Computed values

Compound	Symmetry	System	Method	Remark	Result	observed
Tl3AsSe2S	Cm, no. 8	+1.6% [001] uniaxial strain, lateral dimensions fixed	PBEsol	-	hole mass (harmonic mean over directions) 0.469 m_e	-
Co3Cl	I4/mmm	-	PBE	-	density 5.42 g/cm³; energy above competing phases 157 meV/atom; cohesive energy 4.20 eV/atom; states at Fermi level 0.98 per eV per atom	-
MgCd3Se4	P-43m, no. 215	-	r²SCAN with spin-orbit coupling	-	band gap by r2SCAN with spin-orbit coupling 1.43 eV	-
rubidium hexafluoroplatinate(IV) (Rb2PtF6)	P-3m1, no. 164	-	r2SCAN	-	volume 16.2 Å³ per atom	-
HgTi2N2Cl4	Pc, no. 7	-	r²SCAN+rVV10	-	net magnetic moment 0.00 μB per atom	-
PtAu7In2	Cmmm, no. 65	-	r2SCAN	-	density 16.79 g/cm³; energy above competing phases 35 meV/atom; cohesive energy 3.59 eV/atom; states at Fermi level 0.30 per eV per atom	-
Sn2S3Se	Cm	sheet, 3 layers	r²SCAN+rVV10	-	cleavage energy 0.28 J/m²	-
CsCl-type CaPd	Pm-3m	-	PBEsol	-	density 5.824 g/cm³; mean distance to the nearest neighbour 3.005 Å; lattice constant a 3.470 Å; mean distance from the Pd site to its 8 nearest neighbours 3.005 Å	a = 3.518 Å (cP2)
MoNiP	Pnma, no. 62	-	PBE	-	density 8.29 g/cm³; energy above competing phases 32 meV/atom; cohesive energy 5.39 eV/atom; states at Fermi level 0.82 per eV per atom	MoNiP (ordered Fe2P (C22) type, P-62m): density 8.26 g/cm³ (measured density)
MgV4O5	I4/m, no. 87	-	r2SCAN	-	density 5.25 g/cm³; cohesive energy 5.82 eV/atom	-
cochromite (cobalt(II) chromite)	-	-	r²SCAN+U	-	formation energy -2.13 eV per atom	formation enthalpy -1438 kJ/mol (298 K)
Ru3Ag	P4/mmm	-	MACE-MPA-0 (machine-learned potential)	-	elastic constant C44 83.28 GPa; Poisson's ratio (Hill average) 0.288; longitudinal speed of sound in a polycrystal 5.066 km/s; transverse speed of sound in a polycrystal 2.765 km/s; elastic Debye temperature 373.8 K	-
K2CuInP2	Ibam	-	r²SCAN+rVV10	-	density 3.80 g/cm³; energy above competing phases 74 meV/atom; cohesive energy 3.01 eV/atom	-
Ba2PCl	R-3m	-	HSEsol	-	volume 34.3 Å³ per atom	volume 35.15 Å³/atom (diffraction)
α-CeIr2Si2	-	-	PBE	-	largest atomic moment 0.49 μB; magnetisation 0.07 T; size of the spin polarisation at Fermi level 34 %; lead of parallel spins over the best other order 6 meV per magnetic atom	-
TiCrAs	P-62m, no. 189	-	r²SCAN+rVV10	-	largest atomic moment 2.47 μB; magnetisation 0.54 T; size of the spin polarisation at Fermi level 42 %; lead of parallel spins over the best other order 43.3 meV per magnetic atom	-
SrInAl	Pnma, no. 62	-	PBE	-	volume 27.8 Å³ per atom	-
C	Fd-3m	+0.8% uniaxial strain along [001]	PBE	-	hole mass (harmonic mean over directions) 0.344 m_e	C (diamond, Fd-3m): hole mass 1.1 m_e (single crystal, effective mass from Hall data, natural p-type, Hall measurements)
HfZrCN	P3m1, no. 156	-	MACE-MPA-0 (machine-learned potential)	without LO-TO splitting	highest zone-center phonon frequency 628 cm⁻¹	-
cubic boron monoarsenide	F-43m, no. 216	-	MACE-MPA-0 (machine-learned potential)	-	volume 13.9 Å³ per atom	volume 13.63 Å³/atom (diffraction)
Ba2TlSn4Bi	R-3m, no. 166	-	r²SCAN+rVV10	-	density 7.21 g/cm³; energy above competing phases 58 meV/atom; cohesive energy 3.41 eV/atom; states at Fermi level 0.51 per eV per atom	-
Ni3Pd4H2	I-4m2, no. 119	double counting: fixed, kelvin: 600	PBEsol+DMFT at 600 K with a fixed double counting, paramagnetic	-	paramagnet's gap by DMFT 0.0 eV; paramagnet's largest lasting local moment along one axis by DMFT 0.8 μB; largest instantaneous local moment along one axis by DMFT 1.06 μB	-
alpha-aluminium oxide	R-3c, no. 167	-	PBEsol	-	calculated band gap 6.03 eV	band gap 9.0 eV (sapphire, 300 K)
OsTeSe	Pmn21, no. 31	-	r2SCAN	-	volume 20.9 Å³ per atom	-